{"compound": "RbPbPaO5", "space_group": "C2/c", "method": "r2SCAN", "conduction-band effective mass [m₀]": 0.99}
{"compound": "Fe6Zn5", "space_group": "#12", "system": "double counting: fixed, bands: pbesol, kelvin: 600", "method": "PBEsol+DMFT at 600 K with a fixed double counting", "magnetic-ion PDOS normalized to the total DOS at the poorer DMFT gap edge (0 when the gap is absent or determined by a wide band) [%]": 0.00, "average long-lived magnetic moment of the Fe atoms from DMFT [μB]": 1.69}
{"compound": "Sr2YSbO6", "space_group": "#14", "method": "HSE06", "theoretical minimum direct band gap [eV]": 5.85}
{"compound": "Ca3GeSi2O9", "space_group": "#2", "method": "r2SCAN", "energy above the ground-state hull [meV/atom]": 10, "atomization energy per atom [eV/atom]": 6.02, "volumetric mass density [g/cm3]": 3.19}
{"compound": "AgZn2AlSe2S2", "space_group": "#42", "method": "optB86b-vdW", "enthalpy of formation [eV/atom]": -0.75}
{"compound": "C11H24BrNO2", "space_group": "P-1", "method": "r²SCAN+rVV10", "shear modulus G [GPa]": 4.9, "Young's modulus [GPa]": 13.0, "ν": 0.32, "volumetric mass density [g/cm3]": 1.42, "incompressibility K [GPa]": 11.3, "universal anisotropy index A^U": 1.7}
{"compound": "amorphous Sb50Te50", "method": "r²SCAN+rVV10", "remark": "a learned potential made the glass; this method failed its lab check; its conductivities tend to be low", "thermal conductivity at 300 K from Allen-Feldman theory [W m⁻¹ K⁻¹]": 0.163, "thermal diffusivity coefficient at 300 K [mm²/s]": 0.141}
{"compound": "Cu2ZrTe3", "space_group": "C2/m", "system": "Tb on Cu's site, site 4i at 0.05 0 0.15", "method": "HSE06", "remark": "further charges may be stable; 4f levels left out", "transition level ε(2+/1+) measured from the VBM [eV]": 0.06, "transition level ε(2+/1+) measured down from the CBM [eV]": 0.24, "transition level ε(1+/0) measured from the VBM [eV]": 0.24, "transition level ε(1+/0) measured down from the CBM [eV]": 0.06}
{"compound": "BaBi3", "space_group": "Pm-3m", "system": "interstitial H", "method": "r2SCAN", "remark": "in a cell of 8 atoms", "binding energy of a single interstitial H atom [eV]": -0.68, "effective volume of one added hydrogen atom [Å³]": 9.0}
{"compound": "GaO", "space_group": "Imm2", "method": "an optimally tuned hybrid (PBE-based, with a spin-orbit correction)", "theoretical lowest direct band gap minus fundamental band gap from the optimally tuned hybrid [eV]": 0.00}
{"compound": "Ca2O2Cl3", "space_group": "#12", "system": "(010)-oriented surface, 8.0 Å slab", "method": "r2SCAN", "remark": "doubtful: the gap is so narrow that the bands may be crossed or inverted", "theoretical Eg^dir [eV]": 0.107}
{"compound": "MgZr3N4", "space_group": "#139", "system": "(100)-oriented surface", "method": "r2SCAN", "work function [eV]": 2.06}
{"compound": "NbNiZn", "space_group": "#194", "method": "r2SCAN", "400–700 nm absorption cross section per volume of a sphere in water in the small-particle limit [μm²/μm³]": 11, "700–1350 nm absorption cross section per volume of a sphere in water in the small-particle limit [μm²/μm³]": 2.9}
{"compound": "SiGe (87.5% Ge)–Si0.625Ge0.3125Sn0.0625 heterointerface on Si0.375Ge0.625(001)", "method": "HSE06+SOC", "band offset CBM(Si0.625Ge0.3125Sn0.0625) − CBM(Si0.125Ge0.875) [eV]": -0.313, "band offset VBM(Si0.125Ge0.875) − VBM(Si0.625Ge0.3125Sn0.0625) [eV]": 0.369, "theoretical energy gap of Si0.125Ge0.875 [eV]": 0.834, "theoretical energy gap of Si0.625Ge0.3125Sn0.0625 [eV]": 0.890}
{"compound": "VMnFeGa", "space_group": "#216", "method": "r2SCAN", "remark": "doubtful", "net magnetic moment μ [Bohr magnetons per atom]": 1.09, "experimental value": "VMnFeGa (alloy, disordered L2_1-type Heusler, Fe/Mn mixed 50:50, Fm-3m): saturation moment per atom = 0.23 μB (5 K, isothermal magnetization)"}
{"compound": "AlPO4", "space_group": "#82", "method": "HSE06", "theoretical band-gap energy [eV]": 7.79, "experimental value": "AlPO4 (phase not stated): optical gap = 8.1 eV"}